VSi2 [I4/mmm]
functional: MACE-MPA-0 (machine-learned potential)
shear modulus (Hill average): 117.1 GPa
Young's modulus (Hill average): 292.2 GPa
energy relative to the P6422 structure: 58.75 meV/atom
Poisson's ratio (Hill average): 0.248
observed: VSi2 (P6222): shear modulus = 142 GPa, Young's modulus = 331 GPa, Poisson's ratio = 0.158 (single crystal, Hill average of measured single-crystal elastic constants)

Ba₅Y₈Ni₄O₂₁ [I4/m, No. 87]
functional: r2SCAN+U
computed least direct gap: 2.41 eV

Sr₃VSb₃ [C2/m, No. 12]
functional: HSE06
remark: the magnetic order is undecided
largest atomic moment: 2.35 μB
magnetisation: 0.00 T
lead of parallel spins over the best other order: -2 meV per magnetic atom

Rb₂NaAl₂(PO₄)₃ [P2₁/c, No. 14]
functional: r²SCAN
nearest neighbours (P–O): 1.51 Å
nearest neighbours (Al–O): 1.74 Å
nearest neighbours (Na–O): 2.28 Å
nearest neighbours (Rb–O): 2.87 Å